{"compound": "SrPbSiS4", "space_group": "P21/m", "method": "r²SCAN shifted to the HSE06 gap with spin–orbit coupling", "refractive index at long wavelengths": 2.48, "electronic permittivity": 6.15, "refractive index at 589 nm": 2.65, "birefringence at long wavelengths": 0.083, "birefringence at 589 nm": 0.095, "Abbe number": 11}
{"compound": "YFe4Pt2", "space_group": "P42/mnm", "system": "elements: metals", "method": "DFT-r2SCAN", "energy of the cheapest swap of two unlike atoms [eV]": 0.96}
{"compound": "Sr3Sc2TeO9", "space_group": "P-3m1", "method": "DFT-r2SCAN", "energy of formation [eV/atom]": -3.00}
{"compound": "Cs2TeCl4I2", "space_group": "I4/m", "method": "sX-LDA", "computed band gap [eV]": 1.84}
{"compound": "KCoZnH6", "space_group": "P312", "method": "DFT-HSE06", "computed band gap [eV]": 3.23}
{"compound": "LaIrSn2", "space_group": "Cmcm", "method": "r²SCAN+rVV10+SOC", "computed band gap [eV]": 0.00}
{"compound": "NiPd5Al2", "space_group": "Pbam", "method": "DFT-r2SCAN", "mean Bader basin volume (Ni) [Å³]": 11.2, "mean Bader basin volume (Pd) [Å³]": 17.5, "mean Bader basin volume (Al) [Å³]": 6.6}
{"compound": "CuAu4Zn3", "space_group": "I4/mmm", "method": "DFT-r2SCAN", "wavelength (dip in reflectance) [nm]": 480, "reflectance (dip in reflectance) [%]": 52}
{"compound": "VFe6Si5", "space_group": "Immm", "method": "DFT-r2SCAN", "plasma frequency [eV]": 1.29, "rms Fermi velocity [×10⁵ m/s]": 2.37, "resistivity times mean free path [×10⁻¹⁶ Ω m²]": 75.9, "lowest plasma frequency [eV]": 0.47, "highest plasma frequency [eV]": 1.57, "resistivity times mean free path along best axis [×10⁻¹⁶ Ω m²]": 53.5}
{"compound": "Cd4SSeTe2", "space_group": "I-42m", "method": "MACE-MPA-0 (machine-learned potential)", "energy of formation [eV/atom]": -0.54}
{"compound": "interface between Mg(0001) and β-YF3-type YF3(010)", "method": "r²SCAN+rVV10 with HSE06 band edges", "electron barrier [eV]": 2.70}
{"compound": "Fe6Ge2N", "space_group": "P4/mmm", "method": "DFT-r2SCAN", "energy of formation [eV/atom]": -0.01}
{"compound": "Ni7Au2", "space_group": "P-62m", "method": "DFT-r2SCAN", "energy of formation [eV/atom]": 0.19}
{"compound": "Ga2GeS", "space_group": "I-42d", "method": "DFT-r2SCAN", "lattice thermal conductivity along a at 300 K by the Boltzmann equation in r2SCAN [W/(m K)]": 9.36, "lattice thermal conductivity along b at 300 K by the Boltzmann equation in r2SCAN [W/(m K)]": 9.36, "lattice thermal conductivity along c at 300 K by the Boltzmann equation in r2SCAN [W/(m K)]": 9.29, "free path beyond which half of the heat is carried at 300 K by the Boltzmann equation in r2SCAN [nm]": 108.0, "mean lattice thermal conductivity with one isotope of each element at 300 K by the Boltzmann equation in r2SCAN [W/(m K)]": 9.50, "share of the heat-carrying phonons' scattering that is by four-phonon collisions at 300 K by the Boltzmann equation in r2SCAN [%]": 7.8}
{"compound": "La3Au5Si2", "space_group": "P3m1", "method": "DFT-r2SCAN", "net moment [μB/atom]": 0.00}
{"compound": "kilchoanite (Ca3Si2O7)", "system": "T/K = 600", "method": "DFT-r2SCAN", "frequency below which heat is carried (50%) [cm-1]": 64, "frequency below which heat is carried (90%) [cm-1]": 190}
{"compound": "CdAlBiTe", "space_group": "R3m", "method": "DFT-r2SCAN", "mean electron mass [m_e]": 0.03}
{"compound": "AgInGa4Te8", "space_group": "C2", "system": "T/K = 300", "method": "r²SCAN+rVV10", "lattice thermal conductivity (a) [W/(m K)]": 2.5, "lattice thermal conductivity (b) [W/(m K)]": 2.7, "lattice thermal conductivity (c) [W/(m K)]": 2.5}
{"compound": "Sr5ZnGa4", "space_group": "P4/mmm", "method": "DFT-r2SCAN", "elastic constant (C11) [GPa]": 52.1, "elastic constant (C12) [GPa]": 21.2, "elastic constant (C13) [GPa]": 23.8, "elastic constant (C33) [GPa]": 50.0, "elastic constant (C44) [GPa]": 31.2, "elastic constant (C66) [GPa]": 31.4}
{"compound": "AgCr2Te4", "space_group": "Fd-3m", "method": "DFT-r2SCAN", "net moment [μB/atom]": 0.80}
{"compound": "La2AsTe", "space_group": "R-3m", "method": "r²SCAN+SOC", "energy of formation [eV/atom]": -1.91}
{"compound": "Ba8AgZn7(CO3)8F16", "space_group": "P-6", "method": "DFT-r2SCAN", "remark": "the magnetic order is undecided", "net moment [μB/atom]": 0.02}
{"compound": "VSiO3", "space_group": "C2/c", "method": "Boltzmann equation in r²SCAN+U", "remark": "without scattering by spins", "ratio of the best direction's lattice thermal conductivity to the worst's at 300 K by the Boltzmann equation in r2SCAN+U": 1.55, "lattice thermal conductivity in r2SCAN+U at 300 K in the worst direction [W/(m K)]": 16.8, "mean lattice thermal conductivity at 300 K by the Boltzmann equation in r2SCAN+U [W/(m K)]": 20.00}
{"compound": "half-Heusler ZrCoBi", "system": "V_Co, optimal growth conditions for forming the defect", "method": "r²SCAN with HSE06 band edges", "formation energy with Fermi level in mid gap [eV]": 0.52}
{"compound": "SrGa2O4", "space_group": "P21/c", "method": "DFT-r2SCAN", "electron Frohlich coupling": 2.45, "electron polaron binding [meV]": 117, "electron polaron mass [m_e]": 0.60, "mean longitudinal polar phonon [meV]": 46}
{"compound": "(010)-oriented C10H15CaNO9P2 surface", "space_group": "P-1", "system": "H-terminated, with O, 3 H, H2O2, H, C2H and CaC4HO4 beneath", "method": "r²SCAN+rVV10", "filled surface states above valence top [eV]": 0.43, "tensile surface stress averaged over directions [N/m]": 0.1}
{"compound": "Na3WO4Cl", "space_group": "P4/nmm", "measured": "a = 7.518, c = 5.36 Å (293 K, diffraction)", "method": "r²SCANh", "lattice constant a [Å]": 7.452, "lattice constant c [Å]": 5.303}
{"compound": "CdBeTe2", "space_group": "Pna21", "system": "H_i", "method": "the study of a defect (r²SCAN, against HSE06's band edges)", "defect's formation energy in mid-gap, under the growth that favours it [eV]": 1.73}
{"compound": "ilmenite-type LiNbO3", "space_group": "R-3", "system": "+1.5% shear strain between [1-100] and [11-20]", "measured": "unstrained LiNbO3 (R3c): smallest direct gap = 3.9 eV (single crystal, 298 K, direct transition)", "method": "DFT-HSE06", "computed smallest direct gap [eV]": 5.567, "energy relative to the unstrained cell [meV/atom]": 0.452, "shear stress [GPa]": 0.869}
{"compound": "Gd4IrCd", "space_group": "F-43m", "method": "DFT-r2SCAN", "elastic constant (C11) [GPa]": 101, "elastic constant (C12) [GPa]": 41.6, "elastic constant (C44) [GPa]": 28.0}
{"compound": "Sc6Rh2Sn", "space_group": "Immm", "method": "DFT-r2SCAN", "mean Bader charge (Sc) [e]": 1.22, "mean Bader charge (Rh) [e]": -2.54, "mean Bader charge (Sn) [e]": -2.25}
{"compound": "CsRbSnTe3", "space_group": "P-1", "method": "DFT-HSE06", "computed band gap [eV]": 1.78}